Computed values

DFT (r2SCAN) predicts that Cs₂SrTa₂O₇ (R3̄m, no. 166) has an E_f of -2.84 eV atom⁻¹.

DFT (r2SCAN) predicts that SnSeS (P2₁/m, no. 11) has a r2SCAN high-frequency relative permittivity of 7.07.

HSE06@PBE gives AlBN₂ (Cm, no. 8) a calculated VBM–CBM gap of 4.23 eV.

DFT (PBE) gives Li₂AuTl (Fm3̄m, no. 225) a magnetization M of 0.00 μ_B/atom.

DFT (r2SCAN) predicts that K2MnAs (P4/nmm) has a maximum on-site magnetic moment of 4.02 Bohr magnetons, a magnetisation μ_0M of 0.00 T, an absolute DOS spin polarization at E_F of 0.0 % and a ferromagnetic stabilization energy relative to the lowest competing magnetic order of -308 meV per magnetic atom.

DFT (r2SCAN) gives Ti2VCN2 (P3m1) an atomic volume of 9.3 Å³/atom.

DFT (r2SCAN) predicts that Ruddlesden-Popper Sr2TiO4 (I4/mmm) (-1% biaxial strain in the (001) plane) (remark: doubtful) has a conduction-band effective mass of 0.63 m_e.

r2SCAN+rVV10 predicts that KNbS₂ (P6₃/mmc, no. 194) has a calculated density of 4.09 g cm⁻³, an E_compound − E_competing phases of 5 meV per atom and an atomization energy per atom of 4.88 eV atom⁻¹.

DFT (r2SCAN) predicts that Pd₃Bi (I4̄, no. 82) has a calculated density of 12.16 g cm⁻³, an E_compound − E_competing phases of 78 meV per atom, an atomization energy per atom of 3.81 eV atom⁻¹ and a density of states at the Fermi level of 0.45 per eV per atom.

DFT (r2SCAN) gives LiBaVO₄ (P6₃, no. 173) a r2SCAN high-frequency relative permittivity of 3.22.

rev-vdW-DF2 predicts that NaZnN (P6₃/mmc, no. 194) has a magnetization M of 0.00 μ_B/atom.

In experiments on CuGaO2 (R-3m), the band gap is 2.55 eV (powder, optical absorption). revTPSS gives delafossite CuGaO₂ (R3̄m, no. 166) a calculated VBM–CBM gap of 0.92 eV.